Crystal	Space group	System	Theory	Remark	Result	measured
ScRu2Sn	P4/mmm	-	r²SCAN	-	resistivity–mean free path product along the worst axis 13.7 ×10⁻¹⁶ Ω m²	-
fluorite-type niobium dihydride	-	-	r²SCAN	-	dip position in the reflection spectrum 560 nm; reflectivity at the dip wavelength 44 %	-
rhombohedral thallium indium tin bromide Tl3In3SnBr8	R-3m	-	r2SCAN with spin–orbit coupling	-	band gap Eg including spin-orbit coupling (r2SCAN) 1.75 eV	-
P-3m1 La2O3(0001) on R3c Ag3AsS3(11-20)	-	-	r2SCAN+rVV10 with HSE06 band edges	-	barrier height for holes going from La2O3 to Ag3AsS3 -1.29 eV; barrier height for electrons going from Ag3AsS3 to La2O3 2.21 eV	-
trigonal Ga1 I1 O6 Si1	P312	-	SevenNet-l3i5 (machine-learned potential)	-	lowest zone-center optical phonon frequency (negative if imaginary) -43.66 cm^-1	-
Li3Mg2BrO6	C2/m	-	r²SCAN	-	hole mass 17° off the bc-plane normal 1.2 m_e; hole effective mass at 17° from the c axis 2.7 m_e; b-axis hole effective mass 3.8 m_e	-
Sn3Te2S	Immm	-	r2SCAN+rVV10	metallic, and in good metals electrons carry most of the heat	B/G 1.69; longitudinal wave velocity 3.82 km/s; transverse elastic wave velocity vt 2.20 km/s; average sound velocity 2.44 km/s; characteristic Debye temperature Θ 236 K; minimal lattice thermal conductivity (k_min) 0.48 W/(m K)	-
monoclinic strontium manganese nitride Sr8Mn3N8	C2/m	-	r²SCAN	-	distance between the nearest manganese and nitrogen atoms 1.71 Å; distance between the nearest strontium and nitrogen atoms 2.53 Å	-
monoclinic Mg6 S1 Se5	C2/m	-	HSE06	-	net magnetization 0.0 Bohr magnetons per atom	-
rhombohedral indium titanium selenide InTi3Se6	R-3	-	r2SCAN+rVV10	-	average net Bader charge per In atom 0.75 e; average net Bader charge per Ti atom 1.68 e; average net Bader charge per Se atom -0.97 e	-
trigonal Cu1 Eu1 O6 Te1	P-31c	-	r²SCAN	-	oxygen electric field gradient (Vzz) -10.0 ×10²¹ V/m²; O-site field-gradient asymmetry parameter 0.79; absolute value of the nuclear quadrupole coupling constant of oxygen 6.20 MHz; highest NQR transition frequency for O 1.70 MHz	-
tetragonal intermetallic Mg5NiAg	P4/mmm	-	r²SCAN	-	volume per atom 19 Å³ per atom	-
La5NiGe2	Pbam	-	r²SCAN	-	unscreened Drude plasma frequency ħω_p 1.77 eV; smallest principal value of unscreened ħω_p 1.08 eV; first (lowest) plasmon energy 12.54 eV; solar absorptance of an opaque sample 46 %; luminous transmittance of a 10 nm thick film 27 %; width of the hyperbolic frequency range 0.00 eV	-
trigonal Cd2 S1 Se1	P3m1	-	r2SCAN and r2SCAN+rVV10	-	ion-clamped dielectric constant 5.89; ε0 − ε∞ 3.34; optical refractive index 2.43; Δn 0.012; below-gap reflectance 0.173; electronic dipole polarizability 15.8 Å³ per formula unit	Cd2 S1 Se1 (alloy, P63mc): refractive index = 2.35 (film, transmission)
monoclinic Al1 Mg1 O5 P1	P21/c	-	r²SCAN	-	C11 219 GPa; C12 60.6 GPa; C13 75.9 GPa; C22 167 GPa; C23 61.1 GPa; C33 177 GPa	-
orthorhombic intermetallic Mn2Ir5Rh5	Pmmm	superlattice, 1/1 stacking	WC	-	electronic DOS in a window of about ±0.4 eV centered on the Fermi energy 1.034 states/eV per atom; spin polarization near EF 22.62 %; largest atomic spin magnetic moment 2.624 Bohr magnetons	-
orthorhombic rubidium lithium copper fluoride RbLiCuF6	Imma	-	HSE06	-	size of the largest magnetic moment inside any copper atomic sphere 0.80 Bohr magnetons	-
orthorhombic Ge1 Si1 Ti1	Fdd2	-	r²SCAN	-	B0 135 GPa	-
tetragonal As2 Cu1 Ga3 Te2	P-4m2	silicon substituting for gallium, 1d (0, 0, 0.5), growth limit minimizing the defect's ΔHf	r2SCAN+rVV10 with HSE06 band edges	-	defect formation energy E^f for a mid-gap Fermi level 0.70 eV	-
monoclinic barium iridium oxide Ba2Ir3O10	C2/m	-	r²SCAN	has imaginary modes; without LO-TO splitting	maximum zone-center phonon frequency (no LO-TO splitting) 779 cm^-1	-
orthorhombic molybdic oxide	Cmcm	conduction-band electrons	HSE06 with spin–orbit coupling	-	S at carrier concentration 1e+18 cm⁻³ and T = 600 K -536 μV K⁻¹; S at carrier concentration 1e+19 cm⁻³ and T = 600 K -339 μV K⁻¹; S at carrier concentration 1e+20 cm⁻³ and T = 600 K -154 μV K⁻¹; S at carrier concentration 1e+21 cm⁻³ and T = 600 K -36 μV K⁻¹	-
trigonal intermetallic Mg2Pd3Al	P-3m1	-	r²SCAN	-	density of electronic states at εF 0.36 per eV per atom	-
SnGeTe2	Pm	-	r2SCAN+rVV10	-	B/G 1.54; longitudinal wave velocity 3.27 km/s; transverse elastic wave velocity vt 1.93 km/s; average sound velocity 2.14 km/s; characteristic Debye temperature Θ 205 K; minimal lattice thermal conductivity (k_min) 0.41 W/(m K)	-
tetragonal intermetallic BaCuIn2Sn	I4mm	-	PBEsol with spin–orbit coupling	-	a-axis resistivity at room temperature 18 μΩ-cm; resistivity parallel to c at room temperature 33 μΩ-cm	-
monoclinic lithium gold phosphide LiAuP2	C2/m	(0 1 0)-oriented surface, 14.5 Å thick film	TM	-	electron work function 4.9 eV	-
LiYSSe	R3m	-	G0W0+BSE	-	binding energy of the lowest Q = 0 exciton 0.458 eV; lowest bright exciton energy 3.786 eV; refractive index n at 589 nm with electron-hole interaction 2.613	-
3R-WS2	R3m	-	r2SCAN+rVV10	-	direction-averaged coefficient of linear thermal expansion (CLTE) at room temperature 6.9 ×10⁻⁶ K⁻¹; average linear CTE (300–1000 K) 7.6 ×10⁻⁶ K⁻¹; αL (full QHA, 300 K) 7.3 ×10⁻⁶ K⁻¹; mean Gruneisen coefficient γ(300 K) 0.41; thermal pressure coefficient γV at room temperature 0.78 MPa/K; zero-point lattice expansion ΔV/V 0.37 % of volume	-
Pd5S2	C2/c	(110) surface, ending in S over Pd	r²SCAN	-	outward displacement of the outermost S atoms relative to the slab centre -0.06 Å	-
V0.25Mo0.75	Im-3m	configurationally random alloy	r²SCAN	-	ΔH_mix -91.7 meV/atom; alloy interaction parameter -0.489 eV per shared site; crystallographic density Dx 9.37 g/cm3; excess volume relative to Vegard's law 0.0 %	-
trigonal C12 F18 In1 K3 O12	P-3	-	HSE06	-	calculated band gap 6.9 eV	-
B1 indium(III) arsenide	-	-	r²SCAN	-	In 5s partial density of states at the Fermi level per eV per In atom 0.090; In 5p partial density of states at the Fermi level per eV per In atom 0.12; As 4s partial density of states at the Fermi level per eV per As atom 0.021; As 4p partial density of states at the Fermi level per eV per As atom 0.91	-
trigonal Sb2 Se1	P-3m1	-	r2SCAN+rVV10	-	5s orbital population per Sb atom (occupied states) 1.8; centroid of the occupied Sb 5s PDOS (EF = 0) -9.23 eV; 5p orbital population per Sb atom (occupied states) 2.9; centroid of the occupied Sb 5p PDOS (EF = 0) -3.64 eV; 4p orbital population per Se atom (occupied states) 4.4; centroid of the occupied Se 4p PDOS (EF = 0) -3.62 eV	-